Experimentally, EuTiO3 (Pm-3m) has a bulk modulus of 180.9 GPa (cubic perovskite, powder, 300 K, high-pressure x-ray diffraction).
Task: estimate the PBE result for EuTiO3 (Pm-3m).
Answer: bulk modulus 177 GPa

Q: What does r2SCAN+SOC give for positive charge carriers (holes) in monoclinic K3Rh(C2O4)2Cl2·4H2O (No. 12) (remark: The holes are so heavy that they may hop rather than move in bands, which the calculation assumes)?
A: The Seebeck coefficient at 900 K (doping 1e+18 per cm³) is 807 μV/K, the Seebeck coefficient at 900 K (doping 1e+19 per cm³) is 608 μV/K, the Seebeck coefficient at 900 K (doping 1e+20 per cm³) is 410 μV/K and the Seebeck coefficient at 900 K (doping 1e+21 per cm³) is 215 μV/K.

Q: What does r2SCAN+rVV10 give for monoclinic C7H11NO4 (No. 4)?
A: The energy above hull is 184 meV/atom, the cohesive energy is 4.61 eV/atom and the density is 1.62 g/cm³.

Q: What does r2SCAN give for monoclinic Ag8Cu (No. 12)?
A: The plasma frequency is 8.50 eV, the rms Fermi velocity is 13.3 ×10⁵ m/s, the resistivity times mean free path is 9.36 ×10⁻¹⁶ Ω m², the lowest plasma frequency is 8.38 eV, the highest plasma frequency is 8.63 eV and the resistivity times mean free path along best axis is 9.21 ×10⁻¹⁶ Ω m².

Task: estimate the r2SCAN+rVV10 result for orthorhombic Cu2Cs3Br5 (No. 62).
Answer: rms displacement at 298 K (Cs, a) 0.183 Å, rms displacement at 298 K (Cs, b) 0.168 Å, rms displacement at 298 K (Cs, c) 0.189 Å, rms displacement at 298 K (Cu, a) 0.200 Å, rms displacement at 298 K (Cu, b) 0.233 Å and rms displacement at 298 K (Cu, c) 0.172 Å

Q: What does r2SCAN give for triclinic Pd12Te (No. 2)?
A: The volume is 15.5 Å³/atom.

Task: estimate the r2SCAN with HSE06 band edges result for an O_N center in wurtzite aluminum nitride (in the growth that favours it most) (remark: further charges may be stable).
Answer: formation energy with Fermi level at valence band top (charge +1) -2.86 eV, formation energy with Fermi level at valence band top (charge -1) 7.71 eV and formation energy with Fermi level at valence band top (charge -2) 13.71 eV

Task: estimate the r2SCAN result for the 119Sn Mössbauer resonance in cubic SnPdIrZr (No. 216).
Answer: isomer shift against CaSnO3 or SnO2 (Sn) 1.31 mm/s and quadrupole splitting (Sn) 0.00 mm/s

Task: estimate the r2SCAN result for Sr2Au3Al4Ge (P-4m2).
Answer: quadrupole coupling size (Ge) 55.4 MHz and highest NQR line (Ge) 9.23 MHz

Task: estimate the r2SCAN result for the (211) face of cubic Os2TaZr (No. 225).
Answer: surface energy 2.34 J/m2

Q: What does r2SCAN+rVV10 give for Cs2TcP2 (Ibam)?
A: The energy of formation is -0.57 eV/atom.

Q: What does r2SCAN+rVV10 shifted to the HSE06 gap give for tetragonal In5AuTe8 (No. 111)?
A: The calculated onset above band gap is 0.08 eV, the onset of direct absorption at 10 per μm is 1.91 eV, the direct absorption at 589 nm is 13 per μm and the efficiency of an ideal solar cell 0.5 μm thick by direct absorption is 27.8 %.

Q: What does r2SCAN give for triclinic Pd2Ag5F12 (No. 2)?
A: The mean electron mass is 11.00 m_e.

Task: estimate the HSE06 result for C on N's site next to P on Si's site in beta-Si3N4 (P63/m) (remark: some electrons of C_N–P_Si(-4) may be the host's own; C_N–P_Si(-4) may not be converged).
Answer: transition level above valence band (-2/-4) 5.57 eV and transition level below conduction band (-2/-4) 0.21 eV

Q: What does r2SCAN give for orthorhombic Rh2AsO6 (No. 58)?
A: The density is 6.66 g/cm³.

Task: estimate the an estimate of Ce³⁺'s light (PBEsol ΔSCF and a learned potential's force constants) result for rhombohedral GdRbO2 (No. 166).
Answer: estimated Stokes shift of Ce³⁺ 0.28 eV and estimated width of each of Ce³⁺'s two emission bands at 300 K 228 meV

Task: estimate the r2SCAN result for tetragonal Al3Ni12As (No. 123).
Answer: field gradient Vzz (As) 3.29 ×10²¹ V/m², field gradient's asymmetry (As) 0.00, quadrupole coupling size (As) 24.8 MHz and highest NQR line (As) 12.4 MHz

Q: What does PBEsol give for cubic BiAu4Ba4Sb3 (No. 215)?
A: The volume is 31.2 Å³/atom.

When Cr2S3 (β, R-3) is measured, the ordered moment is 1.82 μB (for Cr, 4.2 K, Cr III site).
Task: estimate the r2SCAN result for monoclinic chromium sesquisulfide (No. 11).
Answer: largest spin moment within a sphere 2.71 μB

Task: estimate the r2SCAN result for orthorhombic Mg2OSe (No. 59) (at 600 K).
Answer: lattice thermal conductivity (a) 3.2 W/(m K), lattice thermal conductivity (b) 5.7 W/(m K) and lattice thermal conductivity (c) 2.8 W/(m K)

Task: estimate the r2SCAN result for FeB-type AgYb.
Answer: electrons per atom (filled shells, Yb 5d) 1.7, band centre from the Fermi level (filled shells, Yb 5d) -2.32 eV, electrons per atom (filled shells, Yb 4f) 13.8, band centre from the Fermi level (filled shells, Yb 4f) -0.31 eV, electrons per atom (filled shells, Ag 4d) 9.8 and band centre from the Fermi level (filled shells, Ag 4d) -5.33 eV

Task: estimate the r2SCAN, for the best-conducting or the mean polarisation result for NaIn2S3 (P-3m1).
Answer: photon energy at which transitions between bands give an ε2 of 1 for the best-conducting or the mean polarisation 1.19 eV and energy of the lowest plasmon for the best-conducting or the mean polarisation 1.69 eV

Q: What does r2SCAN+rVV10 give for BaSrMnSe3 (Pnma)?
A: The distance to the next valence band of its spin is 0.00 eV.

Task: estimate the PBEsol+SOC result for ThGeSe (I4/mmm).
Answer: highest phonon energy 24 meV